Computed values

r²SCAN+U shifted to the HSE06 gap run on CsAlVO(PO4)2·H2O (P2_1/c, No. 14) finished: direct absorption onset at α = 1 μm⁻¹ = 5.47 eV, theoretical excess of the optical onset over the energy gap = 1.11 eV, direct absorption onset at α = 10 μm⁻¹ = 7.01 eV, direct absorption coefficient at 589 nm = 0.00 per μm, ideal solar cell efficiency for a 0.5 μm thick absorber with direct absorption only = 0.0 %
PBEsol run on Be4Si3CN8 (C2, No. 5) finished: lowest Γ-point phonon frequency excluding acoustic modes (imaginary reported as negative) = 189.9 1/cm, direction-averaged optical dielectric constant = 4.602, directionally averaged long-wavelength refractive index = 2.145
HSE06 run on WMoS4 (P-6m2, No. 187), Co dopant on a W site (Co_W) finished: transition level ε(-/0) measured from the VBM = 0.81 eV, transition level ε(-/0) measured down from the CBM = 0.56 eV, transition level ε(2-/-) measured from the VBM = 1.03 eV, transition level ε(2-/-) measured down from the CBM = 0.33 eV
r²SCAN with HSE06 band edges run on rhombohedral Al4C3, Ni dopant on an Al site (Ni_Al), Wyckoff position 6c at (0, 0, 0.29) finished: transition level ε(-/0) measured from the VBM = 0.68 eV, transition level ε(-/0) measured down from the CBM = 1.48 eV, transition level ε(2-/-) measured from the VBM = 1.45 eV, transition level ε(2-/-) measured down from the CBM = 0.70 eV, transition level ε(3-/2-) measured from the VBM = 2.14 eV, transition level ε(3-/2-) measured down from the CBM = 0.02 eV
r2SCAN run on BaCuSi2O6 (I41/acd), at 600 K finished: median mean free path Λ of thermal energy carriers = 1.0 nm, median heat-carrier speed = 2.1 km s⁻¹, τ_median of heat-conducting phonons = 0.54 ps
HSE06 run on CaC2 (Immm, No. 71) finished: high-frequency dielectric constant = 3.52, refractive index n = 1.88, birefringence magnitude = 0.247, sub-bandgap reflectance = 0.093, αel = 5.34 Å³ per formula unit [measured: CaC2 (I4/mmm): refractive index 1.75, size of the birefringence 0.05 (at 589 nm)]
r2SCAN run on CuAu2Zn (I-4m2) (remark: without LO-TO splitting) finished: ω_max(Γ) = 160 1/cm
PBEsol run on B2 NiGa (Pm-3m) finished: ΔHf = -0.41 eV per atom [measured: formation enthalpy -89.7 kJ/mol (by high-temperature direct synthesis calorimetry)]
HSE06 run on ErNbO4 (C2/c, No. 15), holes finished: Seebeck coefficient (1e+18 cm⁻³ doping, 300 K) = 617 uV/K, Seebeck coefficient (1e+19 cm⁻³ doping, 300 K) = 419 uV/K, Seebeck coefficient (1e+20 cm⁻³ doping, 300 K) = 230 uV/K, Seebeck coefficient (1e+21 cm⁻³ doping, 300 K) = 96 uV/K
r²SCAN+rVV10 run on C16H9ClF3N3O2 (Pc, No. 7) finished: minimum hydrogen–nitrogen bond distance d_min = 1.02 Å, minimum carbon–hydrogen bond distance d_min = 1.08 Å, minimum carbon–oxygen bond distance d_min = 1.23 Å, minimum carbon–nitrogen bond distance d_min = 1.31 Å, minimum carbon–fluorine bond distance d_min = 1.34 Å, minimum oxygen–nitrogen bond distance d_min = 1.36 Å
RPBE run on FeB-type HfB (Pnma, No. 62) (remark: −0.95 eV on another face) finished: RPBE adsorption energy difference ΔE_H − ΔE_CH3 = -0.70 eV
r2SCAN run on CuInTe2 (R3m, No. 160) finished: density of states N(E) averaged over approximately EF ± 0.2 eV = 0.091 states/eV per atom
r²SCAN+U run on FeTe3O7Br (P2_1/c, No. 14) finished: absolute local spin moment on Fe including SOC = 3.83 μ_B
r2SCAN run on PoO2 (Fm-3m, No. 225) finished: theoretical minimum direct band gap = 3.38 eV, theoretical band-gap energy (incl. SOC) = 1.33 eV
r²SCAN+U run on LaCeAl2O6 (P4/mmm, No. 123) finished: magnetic polarization J = 0.11 T
r2SCAN run on AuSbO3 (C2/m), at 300 K finished: median speed of heat-carrying phonons along the lowest-κ direction = 1.9 km s⁻¹, median lifetime of heat-carrying phonons along the direction of lowest thermal conductivity = 20 ps
r2SCAN run on Pd3CuZn5(10-10) slab (P-31m, No. 162), same orientation, cut at a different position finished: electron work function = 4.71 eV
r2SCAN run on LaGaIrO6 (P-31c, No. 163), at a temperature of 600 K finished: phonon thermal conductivity = 2.0 W/mK, phonon thermal conductivity of the isotopically pure crystal = 2.0 W/mK, κph with boundary scattering for 100 nm grains = 1.8 W/mK, lattice thermal diffusivity αL = 0.69 mm²/s, volumetric heat capacity at constant volume = 2.90 MJ/(m³ K), mode-heat-capacity-weighted average anharmonic linewidth as a percentage of frequency = 5.3
Boltzmann equation in r²SCAN run on triclinic BiNbO4 finished: wave-like tunneling fraction of the lattice thermal conductivity at 300 K from the Boltzmann transport equation with r2SCAN = 32.81 %, lattice thermal conductivity anisotropy ratio κ_max/κ_min at 300 K (BTE, r2SCAN) = 1.22, lattice thermal conductivity along the least conductive direction at 300 K (r2SCAN) = 1.69 W/mK, mean fractional phonon linewidth at T = 300 K from r²SCAN Boltzmann transport calculations = 4.24 %, orientation-averaged phonon thermal conductivity at 300 K from r²SCAN Boltzmann transport calculations = 1.87 W/mK
r²SCAN+rVV10 run on Cs2GeSe3 (C2/m), (11-1) surface, ending in Cs over Se, from the bulk band edges finished: surface electron affinity (EA) = 2.41 eV
HSE06 run on GaSn4Sb5 (R3m, No. 160) finished: theoretical E_gap = 0.48 eV
r²SCAN+rVV10 run on CsAmTe4 (P4/nbm, No. 125) finished: absolute local spin moment on Am including SOC = 6.14 μ_B
HSE06 run on ZrCuSiAs-type LaZnAsO (P4/nmm, No. 129), O antisite on the As site (O_As) finished: transition level ε(-/+) measured from the VBM = 0.89 eV, transition level ε(-/+) measured down from the CBM = 0.42 eV
r2SCAN run on La2Dy3Ge4 (P2_1/c, No. 14) (remark: 4f moments left out) finished: net spin moment = 0.00 μB/atom